[experimental] C3H7O2N (P212121, 52 atoms per cell, 296 K, diffraction): volume of the conventional unit cell = 429.3 Å³
[experimental] Sc2Si2Pt3 (Pbam, 14 atoms per cell, 298 K, diffraction): volume of the conventional unit cell = 222.2 Å³
[experimental] Cu2MnAl (Heusler (Cu2MnAl type), Fm-3m, Z = 4, polycrystal, melt-spun ribbon, X-ray diffraction): volume of the conventional unit cell = 210.3 Å³
[experimental] Ni2MnIn (Cu2MnAl type, Fm-3m, 16 atoms per cell): volume of the conventional unit cell = 223.6 Å³
[experimental] UZnNi4 (F-43m, Z = 4, powder, X-ray diffraction): volume of the conventional unit cell = 316.2 Å³
[experimental] H10C4N2O (P21/c, Z = 4, 150 K, diffraction): volume of the conventional unit cell = 557.6 Å³
[experimental] Ba2H3Br (P-3m1, 6 atoms per cell, diffraction): volume of the conventional unit cell = 129.3 Å³
[experimental] CoS (NiAs type, P63/mmc, Z = 2): volume of the conventional unit cell = 50.66 Å³
[experimental] TlCrS2 (R3m, hexagonal axes, 12 atoms per cell): volume of the conventional unit cell = 237.6 Å³
[experimental] MgFe6Ge6 (P6/mmm, 13 atoms per cell, single crystal, X-ray diffraction): volume of the conventional unit cell = 178.9 Å³
[experimental] LiHg3 (Ni3Sn type, hexagonal, P63/mmc, Z = 2): volume of the conventional unit cell = 162.7 Å³
[experimental] Zn3P2 (P42/nmc, 40 atoms per cell, diffraction): volume of the conventional unit cell = 750.7 Å³
[experimental] CsCaF3 (cubic perovskite, Pm-3m, 5 atoms per cell, X-ray powder diffraction): volume of the conventional unit cell = 92.53 Å³
[experimental] Au2MnAl (Heusler, Fm-3m, Z = 4, powder, cooled from 700 C over 6 h, X-ray diffraction): volume of the conventional unit cell = 257 Å³
[experimental] CoTi (cP2, Pm-3m, Z = 1): volume of the conventional unit cell = 27 Å³
[experimental] ZnGa2O4 (Fd-3m, Z = 8, powder, X-ray diffraction): volume of the conventional unit cell = 578.7 Å³